Crystal & Space group & System & measured & Functional & Result \\
\hline
potassium lithium oxide KLiO & P4/nmm & - & - & r2SCAN+rVV10 & asymmetry parameter of the electric field gradient at the lithium site 0.00; ⁷Li quadrupolar coupling constant 0.166 MHz \\
hafnium titanium sulfide Hf2TiS6 & C2/m & free-standing 2D crystal, layer number N = 1 & - & MACE-MPA-0+D3(BJ) (machine-learned potential) & energy of cleavage 0.40 J/m2 \\
Ba2Mg3As2Te2 & P2/m & - & - & r2SCAN+rVV10 & magnetic moment 0.00 μB/atom \\
CoSCl & P6_3mc & - & - & HSE06 & computed energy gap 2.50 eV \\
ordered Sr2.5Ca0.5NBi & I4/mmm & - & - & PET-OMAD-S (machine-learned potential) & V/N 26.8 Å^3/atom \\
RbI2Br & Cm & - & - & r2SCAN+rVV10 & density 4.05 g cm⁻³; cohesive energy 2.26 eV atom⁻¹ \\
potassium copper tantalum selenide K2CuTaSe4 & Fddd & - & - & r2SCAN+rVV10 & magnetic moment 0.00 μB/atom \\
lutetium scandium oxide Lu3ScO6 & R-3 & - & - & HSE06 & formation energy -3.69 eV atom⁻¹ \\
indium tantalum sulfide InTa2S4 & R-3m & - & - & r2SCAN+rVV10 & density 7.15 g cm⁻³; energy relative to the most stable decomposition products 17 meV per atom; cohesive energy 5.62 eV atom⁻¹; Fermi-level density of states 0.47 per eV per atom \\
YZrSCl2 & C2/m & - & - & r²SCAN & magnetic moment 0.00 μB/atom \\
ordered K0.5Na1.5O & C2/m & - & - & r²SCAN & formation energy -1.21 eV atom⁻¹ \\
Ba2RhO4 & I4/mmm & - & - & PBEsol & magnetic moment 0.00 μB/atom \\
Hg2SeTe & R3m & - & - & PET-OMAD-S (machine-learned potential) & lowest optical-branch frequency at the BZ center (negative for an imaginary mode) 14.99 cm-1 \\
niobium tin antimonide Nb2Sn4Sb & P4/mbm & - & - & r²SCAN & density 8.14 g cm⁻³; energy relative to the most stable decomposition products 367 meV per atom; cohesive energy 3.85 eV atom⁻¹; Fermi-level density of states 0.78 per eV per atom \\
Rb3AuPb4 & Pmmn & - & - & HSE06 & computed energy gap 0.67 eV \\
NaNCO & R3m & - & - & LDA & harmonic mean of the directional hole effective masses 2.154 m_0 \\
LiAgNi2F6 & Immm & - & - & r²SCAN & density 5.14 g cm⁻³; energy relative to the most stable decomposition products 35 meV per atom; cohesive energy 4.09 eV atom⁻¹ \\
LiHfON & Pmmn & - & - & HSE06 & formation energy -2.24 eV atom⁻¹ \\
Al3In2BN6 & P1 & - & - & PBEsol & harmonic mean of the directional hole effective masses 1.823 m_0; shear modulus (VRH average) 108.5 GPa; E_VRH 275.0 GPa; maximum zone-centre vibrational frequency of the computational cell 796.0 cm-1; mixing enthalpy with respect to Cm AlInN2 and Cm AlBN2 37.30 meV per atom; Hill-averaged Poisson ratio 0.267 \\
tungsten(IV) selenide & P-62c & - & - & optB86b-vdW & sliding energy barrier 0.14 meV Å⁻²; barrier height for layer gliding (at the higher-barrier gap where there are two) 0.14 meV Å⁻² \\
bismuth oxysulphide & Amm2 & - & - & HSE06 & computed smallest direct gap 2.59 eV \\
Na-Ag-Sn compound Na2AgSn & F-43m & - & - & linear response in r2SCAN & electron-phonon mass enhancement parameter λ at the r2SCAN level 0.43 \\
RbO3Cl & R3m & - & volume 17.51 Å³/atom (diffraction) & SevenNet-0 (machine-learned potential) & V/N 19.5 Å^3/atom \\
L11 NiCu & - & - & - & PET-OMAD-S (machine-learned potential) & V/N 10.8 Å^3/atom \\